ScIrS3 (space group #11)
functional: r2SCAN+rVV10
volume: 19.2 Å³ per atom

ordered In0.5Ga1.5O3 (space group #2), F substitutional on O (FO), site 2i at 0.24 0.32 0.4
functional: r2SCAN with HSE06 band edges
remark: further charges may be stable
transition level above valence band (+1/0): 3.73 eV
transition level below conduction band (+1/0): 0.03 eV

TiTaMo2 (space group #99)
functional: EAM (force field)
remark: without LO-TO splitting
highest zone-center phonon frequency: 258 cm⁻¹

TiMo2SiC4 (space group P3m1), (11-20) surface, 8.3 Å film
functional: EV93
remark: doubtful: the gap is so narrow that the bands may be crossed or inverted
calculated smallest direct gap: 0.138 eV

CsCrCl3 (space group #15)
functional: r2SCAN+U+rVV10
bulk over shear modulus: 2.07
longitudinal sound speed: 3.00 km/s
transverse sound speed: 1.63 km/s
mean sound speed: 1.82 km/s
Debye temperature: 179 K
minimum lattice thermal conductivity: 0.38 W/(m K)

ordered Cd0.6Zn0.4Te (space group #119)
functional: DD-r2SCANH
calculated smallest direct gap: 1.952 eV
lab value: Cd0.6Zn0.4Te (alloy, F-43m): band gap 1.84 eV (film, 4.5 K, exciton photoluminescence plus binding energy)

MoP2 (space group #12), -1.2% uniaxial strain along [001]
functional: PBEsol
volume: 14.2 Å³ per atom

YIn3B4O12 (space group #155), at 16 GPa
functional: DD-r2SCANH
calculated smallest direct gap: 7.606 eV